Simulation summary

Compound	Symmetry	System	Theory	Remark	Result	expt.
In3NAs2	No. 156	-	DFT-PBEsol	-	lowest Γ-point phonon frequency excluding acoustic modes (imaginary reported as negative) 26.36 cm-1	-
silver cadmium vanadium oxide (AgCdVO4)	No. 62	-	DFT-r2SCAN	-	shear modulus 31.6 GPa; Young's modulus (Y) 86.0 GPa; Poisson's ratio ν 0.36; mass per unit volume 5.94 g cm⁻³; incompressibility K 105 GPa; universal anisotropy factor AU 0.02	-
intermetallic Sr2RhPt3Sn4	No. 115	-	DFT-r2SCAN	-	mass per unit volume 9.73 g cm⁻³	-
vacancy-ordered double perovskite cesium hexabromoplatinate	-	-	r2SCAN+rVV10	-	number of 5p electrons per cesium atom in filled states 6.0; occupied Cs 5p band centre relative to the VBM -6.34 eV; number of 5d electrons per platinum atom in filled states 8.3; occupied Pt 5d band centre relative to the VBM -3.22 eV; number of 4p electrons per bromine atom in filled states 5.4; occupied Br 4p band centre relative to the VBM -1.42 eV	-
BaS3O9	No. 4	-	DFT-r2SCAN	signs depend on the cell's orientation	r63 Pockels coefficient 0.49 pm/V; r52 Pockels coefficient -0.47 pm/V	-
intermetallic ReFeNi	No. 156	-	DFT-HSE06	not the ground state; doubtful	lowest Γ-point phonon frequency excluding acoustic modes (imaginary reported as negative) -123.5 cm-1	-
NiSbAs	No. 31	-	DFT-r2SCAN	-	density of states at the Fermi energy 0.42 per eV per atom	-
nitrogen (N)	No. 2	-	QSGW	-	theoretical Eg 14.5 eV	N2 (Pa-3): optical gap = 8.5 eV (film, 6 K, VUV absorption)
Ag2InGaF6	C2/m	-	DFT-r2SCAN	-	lowest Γ-point phonon frequency excluding acoustic modes (imaginary reported as negative) 21.06 cm-1	-
manganese boride (Mn3B4)	No. 71	at 300 K	DFT-r2SCAN	-	median mean free path of heat-carrying phonons 190 nm; v_median of heat-carrying phonons 4.8 km s⁻¹; median lifetime of heat-carrying phonons 37 ps	-
Ruddlesden–Popper Zr2Ba3O7	-	negative charge carriers (e⁻)	r2SCAN + spin-orbit coupling	-	highest power factor normalised by the relaxation time at 600 K with a Seebeck coefficient of magnitude no less than 100 microvolts per K 15 ×10¹⁰ W/(m K² s); highest power factor normalised by the relaxation time at 900 K with a Seebeck coefficient of magnitude no less than 100 microvolts per K 33 ×10¹⁰ W/(m K² s)	-
Ni15GeSi4	No. 123	-	DFT-r2SCAN	-	formation enthalpy -0.4 eV atom⁻¹	-
ZrCuSi	Pnma	neutral Zr vacancy, Zr-rich	DFT-r2SCAN	-	unrelaxed E_form 3.83 eV; net magnetic moment change Δμ 0.0 μB	-
zirconium nitride (Zr2N)	No. 136	(110) surface plane, terminated by Zr over Zr2N2	DFT-r2SCAN	-	work function φ 3.3 eV	-
intermetallic La5YAu4Hg2	No. 107	-	HSEsol	-	atomic volume 26 Å³ per atom	-
InVO4	Cmcm	-	r2SCAN+rVV10	-	orientation-averaged shear modulus G 45.3 GPa; orientation-averaged Young's modulus 116 GPa; orientation-averaged Poisson's ratio 0.281; single-crystal elastic constant C11 220 GPa; single-crystal elastic constant C12 69.5 GPa; single-crystal elastic constant C13 80.5 GPa	-
D019 Co3Mo	-	Pb_Co center, 1 in 18	DFT-r2SCAN	doubtful	density of states within about 0.4 eV of the Fermi energy 0.807 states/eV per atom; spin polarization near EF 6.87 %; total magnetic moment per cell 9.426 μB; largest on-site spin moment 1.193 μB	-
intermetallic Mn2CoRu	No. 123	-	DFT-r2SCAN	-	formation enthalpy -0.1 eV atom⁻¹	-
intermetallic Ti6AuIn	No. 200	-	DFT-r2SCAN	-	maximum on-site magnetic moment 0.46 μB; magnetization 0.00 T; magnitude of the spin polarisation of the Fermi-level density of states 0.00 %; min(E_non-FM) − EFM -10 meV per magnetic atom	-
rubidium lutetium oxide (RbLuO2)	No. 166	H_i center, in the growth that favours it most	r2SCAN with HSE06 band edges	-	defect formation energy ΔHD,q (q = +1, EF = EV) -1.17 eV; defect formation energy ΔHD,q (q = -1, EF = EV) 5.74 eV	-
C12H16O5	No. 2	-	r2SCAN+rVV10	-	energy above hull (E_hull) 338 meV per atom; crystal binding energy relative to isolated atoms 4.57 eV atom⁻¹; mass per unit volume 1.41 g cm⁻³	-
intermetallic TiV3Ru4	No. 47	-	r2SCAN + spin-orbit coupling	-	magnetic polarization J (spin only) 0.26 T	-
InAl4Sb5	Imm2	interstitial Sb, in the growth that favours it most	r2SCAN+rVV10 with HSE06 band edges	further charges may be stable	defect formation energy ΔHD,q (q = +3, EF = EV) 2.51 eV; defect formation energy ΔHD,q (q = +2, EF = EV) 2.71 eV; defect formation energy ΔHD,q (q = +1, EF = EV) 2.50 eV; defect formation energy ΔHD,q (q = 0, EF = EV) 3.24 eV; defect formation energy ΔHD,q (q = -1, EF = EV) 3.90 eV; defect formation energy ΔHD,q (q = -2, EF = EV) 6.02 eV	-
strontium silver gold antimonide (Sr2AgAuSb2)	No. 187	-	r2SCAN+rVV10	-	number of 5p electrons per antimony atom in filled states 4.5; antimony 5p band centre (filled states only, Fermi level at zero) -2.91 eV	-